crystal  symmetry  case  functional  result  experiment
rocksalt ScN  -  -  r²SCAN  cell length a 4.498 Å; mass per unit volume 4.303 g/cc; mean nearest-neighbour (NN) spacing 2.249 Å; smallest first-neighbour distance of nitrogen 2.249 Å; maximum distance from N to its first-shell neighbors 2.249 Å  a = 4.44 Å (diffraction), density = 4.34 g/cm³ (NaCl type, 298 K)
cubic ZnS  -  -  GGA-PBEsol  cell length a 5.351 Å; mass per unit volume 4.224 g/cc; mean nearest-neighbour (NN) spacing 2.317 Å; smallest first-neighbour distance of zinc 2.317 Å; maximum distance from Zn to its first-shell neighbors 2.317 Å  a = 5.409 Å (sphalerite (zinc blende)), density = 4.08 g/cm³ (zincblende, theoretical (fully dense))
KNa2Sb  Fm-3m  -  GGA-PBEsol  cell length a 7.686 Å; mass per unit volume 3.025 g/cc; mean nearest-neighbour (NN) spacing 3.328 Å; smallest first-neighbour distance of potassium 3.328 Å; maximum distance from K to its first-shell neighbors 3.328 Å  a = 7.724 Å (X-ray diffraction)
α-GeTe  R3m  -  GGA-PBEsol  cell length a 4.160 Å; lattice parameter c 10.49 Å; mass per unit volume 6.345 g/cc; mean nearest-neighbour (NN) spacing 2.826 Å  a = 4.16, c = 10.677 Å (powder XRD), density = 6.14 g/cm³
Pb2HfTiO6  P4/mmm  -  GGA-PBEsol  cell length a 4.041 Å; lattice parameter c 7.992 Å; mass per unit volume 9.374 g/cc; mean nearest-neighbour (NN) spacing 2.137 Å  -
tetragonal ScGaAl2N4  P-42m  (001) biaxial strain, ε = +2.4%  GGA-PBEsol  cell length a 4.619 Å; lattice parameter c 4.418 Å; mass per unit volume 3.959 g/cc; mean nearest-neighbour (NN) spacing 1.950 Å; smallest first-neighbour distance of aluminum 1.926 Å; maximum distance from Al to its first-shell neighbors 1.926 Å  -
hexagonal AgAl3  P-6m2  -  GGA-PBEsol  cell length a 2.872 Å; lattice parameter c 9.136 Å; mass per unit volume 4.803 g/cc; mean nearest-neighbour (NN) spacing 2.804 Å  -
tetragonal GeAs  I4mm  -  GGA-PBE  cell length a 3.731 Å; lattice parameter c 6.035 Å; mass per unit volume 5.835 g/cc; mean nearest-neighbour (NN) spacing 2.528 Å; smallest interatomic separation 2.528 Å  a = 3.715, c = 5.832 Å (powder, X-ray diffraction), density = 6.1 g/cm³ (tetragonal high-pressure phase (distorted NaCl), quenched, X-ray density)
CuAu-ordered Ga2PAs  -  (001) biaxial strain, ε = +0.75%  GGA-PBEsol  cell length a 3.952 Å; lattice parameter c 5.508 Å; mass per unit volume 4.735 g/cc; mean nearest-neighbour (NN) spacing 2.394 Å; smallest first-neighbour distance of gallium 2.380 Å; maximum distance from Ga to its first-shell neighbors 2.438 Å  -
NiCu3  Pmmm  -  GGA-PBEsol  cell length a 2.509 Å; cell length b 3.502 Å; lattice parameter c 5.019 Å; mass per unit volume 9.390 g/cc; mean nearest-neighbour (NN) spacing 2.484 Å  -
ZnO  -  (0001) biaxial strain, ε = +1%  GGA-PBEsol  cell length a 3.264 Å; lattice parameter c 5.161 Å; mass per unit volume 5.677 g/cc; mean nearest-neighbour (NN) spacing 1.977 Å; smallest first-neighbour distance of zinc 1.977 Å; maximum distance from Zn to its first-shell neighbors 1.984 Å  unstrained ZnO (P63mc): a = 3.25, c = 5.206 Å; unstrained ZnO (zincite, P63mc): density = 5.606 g/cm³
CaO  -  +0.8% axial strain in the [111] direction  GGA-PBEsol  cell length a 4.783 Å; mass per unit volume 3.404 g/cc; mean nearest-neighbour (NN) spacing 2.392 Å; smallest first-neighbour distance of calcium 2.392 Å; maximum distance from Ca to its first-shell neighbors 2.392 Å; average transverse strain -0.179 %  unstrained CaO (NaCl type, Fm-3m): a = 4.812 Å; unstrained CaO (cubic, Fm-3m): density = 3.34 g/cm³ (298 K)